Calculated properties

Compound & Space group & System & Functional & Remark & Result & measured \\
\hline
BiNiPuO$_6$ & P$\bar{3}$1c & - & r2SCAN+U & - & effective mass of electrons in the (001) plane 4.4 mₑ; electron effective mass along [001] 2.0 mₑ & - \\
Ba$_2$GdInSe$_5$ & Cmc2$_1$ & - & HSE06+D3 & in its own antiferromagnetic order & total magnetic moment per atom 0.0 μB/atom & - \\
ZnCoO$_3$ & P$\bar{1}$ & - & r2SCAN+U & - & elastic stiffness constant C$_{45}$ 0.7 GPa; elastic stiffness constant C$_{46}$ -10.2 GPa; elastic stiffness constant C$_{56}$ -13.5 GPa & - \\
Sr$_{12}$Ti$_8$O$_{27}$ & P$\bar{1}$ & - & r2SCAN+U & - & bulk/shear modulus ratio 1.73; longitudinal wave speed c$_L$ 6.98 km s⁻¹; S-wave velocity V$_S$ 3.99 km s⁻¹; mean sound speed 4.43 km s⁻¹; θ$_{Debye}$ 556 K; minimum lattice contribution to the thermal conductivity 1.5 W m⁻¹ K⁻¹ & - \\
Rb$_2$CoPd$_2$S$_4$ & Fmmm & - & r2SCAN+rVV10 & - & distance to the convex hull 21 meV atom⁻¹; atomisation energy per atom 3.92 eV atom⁻¹; density ρ 4.48 g cm⁻³ & - \\
CsSbF$_4$ & Pbam & point defect Sr$_{\mathrm{Cs}}$, 4h site at (0.14, 0.76, 0.5) & r2SCAN with HSE06 band edges & - & no. of unpaired electrons for defect charge +1 0.00; no. of unpaired electrons for defect charge 0 1; no. of unpaired electrons for defect charge -1 0.00 & - \\
NaNb$_3$O$_8$ & Pmmn & - & r²SCAN & - & hole mass along the a-axis 2.9 mₑ; m$_h$* (∥ b) 5.2 mₑ; c-axis hole effective mass 15 mₑ & - \\
Pt$_7$Au & Fm$\bar{3}$m & - & PET-OMat-S (machine-learned potential) & - & ΔE$_f$ 0.0 eV atom⁻¹ & - \\
KBiCu2F8 & I422 & - & r²SCAN & - & DOS effective mass m$_d$* of the conduction band 12 mₑ; electron effective density of states (Nc) at room temperature 1.1e+21 cm^-3; energy distance to the next-lowest conduction band with the same spin orientation 0.00 eV; m$_h$* 8.9 mₑ; density of states effective mass of holes 10 mₑ; 300 K effective density of valence-band states N$_V$ 8.5e+20 cm^-3 & - \\
ScZrRuRh & P4mm & - & r²SCAN & - & shortest Zr–Ru bond length 2.78 Å; shortest Sc–Ru bond length 2.81 Å; shortest Zr–Rh bond length 2.82 Å & - \\
a-B$_{21}$Si$_{11.6}$P$_{3.6}$O$_{63.8}$ & - & - & r2SCAN+rVV10 & a learned potential made the glass & density ρ 2.110 g cm⁻³; E 37.784 GPa; average cation CN 3.451; bond length (mean) 1.480 Å; E$_{form}$ -2.645 eV atom⁻¹ & - \\
ordered Cs$_{0.5}$Li$_{0.5}$FeBr$_4$ & C2/m & - & r2SCAN+U+rVV10 & - & distance to the convex hull 37 meV atom⁻¹; density ρ 3.71 g cm⁻³ & - \\
LaPtGe$_2$Sn & I4mm & - & AM05 & - & ΔE$_f$ -0.7 eV atom⁻¹ & - \\
ordered PtS$_{0.75}$Se$_{1.25}$ & Cm & freestanding sheet, 2 ML & rVV10 & - & energy of cleavage 0.6 J/m^2 & - \\
Nb$_{12}$Al$_3$Sn & Pmmm & - & r²SCAN & - & Sn 5p PDOS per atom integrated over occupied states 2.8; tin 5p band centre (filled states only, Fermi level at zero) -3.22 eV & - \\
BaTm$_2$ZnO$_5$ & Pnma & geometry from r2SCAN plus rVV10 nonlocal correlation & r²SCAN & of the electrons alone, at long wavelengths & refractive index (RI) 2.05; n$_{max}$ − n$_{min}$ 0.0175 & - \\
YAgSe$_2$ & P2/m & - & PET-OMat-S (machine-learned potential) & - & G$_{VRH}$ 20.35 GPa; VRH-averaged elastic modulus E 53.49 GPa; maximum phonon frequency at Γ (simulation cell) 199.0 cm⁻¹; Hill-averaged Poisson ratio 0.315; longitudinal wave velocity of the polycrystalline aggregate 3.688 km s⁻¹; S-wave velocity of the polycrystalline material 1.918 km s⁻¹ & - \\
CsGaSe$_3$ & Cc & sheared by +3% between the [100] and [010] axes & HSE06 & - & computed band-gap energy 2.8 eV & CsGaSe3 (P21/c): optical gap 2.17 eV (at an unstated temperature, by diffuse reflectance, on a powder) \\
polar orthorhombic HfO$_2$ & Pca2$_1$ & - & r²SCAN & - & r2SCAN phonon thermal conductivity in the a direction at room temperature from Boltzmann transport theory 10.26 W m⁻¹ K⁻¹; lattice thermal conductivity along the b axis at room temperature (BTE, r2SCAN) 10.44 W m⁻¹ K⁻¹; r2SCAN BTE lattice thermal conductivity along c at room temperature 12.37 W m⁻¹ K⁻¹; cutoff MFP giving half of the total lattice thermal conductivity at room temperature by the BTE with the r2SCAN meta-GGA 44.8 nm; directionally averaged lattice thermal conductivity κ$_l$ at room temperature for a monoisotopic composition (Peierls–Boltzmann equation, r2SCAN) 11.07 W m⁻¹ K⁻¹; r2SCAN BTE 4ph share of heat-carrying phonon scattering at room temperature 2.7 % & HfO2 (monoclinic, P21/c): thermal conductivity 1.14 W/(m K); HfO2 (phase not stated): thermal conductivity 1.73 W/(m K) (ceramic, density 9.0 g/cm3) \\
HfZrCoNi & Amm2 & - & r2SCAN+rVV10 & - & DOS near E$_F$ (about ±0.4 eV) 0.739 states/eV per atom & - \\
rhombohedral YOF & R$\bar{3}$m & point defect V$_{\mathrm{O}}$ & r2SCAN with HSE06 band edges & further charges may be stable & no. of unpaired electrons for defect charge +2 0.00; no. of unpaired electrons for defect charge +1 1; no. of unpaired electrons for defect charge 0 0.00; no. of unpaired electrons for defect charge -1 1; no. of unpaired electrons for defect charge -2 0.00 & - \\
FeCd$_3$Se$_4$ & P$\bar{4}$2m & - & HSE06 & - & volume per atom 28 Å^3/atom & - \\
(100) La$_2$Fe$_2$O$_3$S$_2$ surface & I4/mmm & 7.9-Å-thick slab & PBEsol & - & DOS near E$_F$ (about ±0.2 eV) 0.417 states/eV per atom; spin polarisation of the electronic states near the Fermi level -73.14 %; maximum local spin moment 2.972 Bohr magnetons & - \\
Y$_3$Mg$_{11}$ & Immm & - & r²SCAN & - & width of the hyperbolic frequency range 0.00 eV; average interband dielectric loss factor ε″ over the 800–2500 nm band 38 & - \\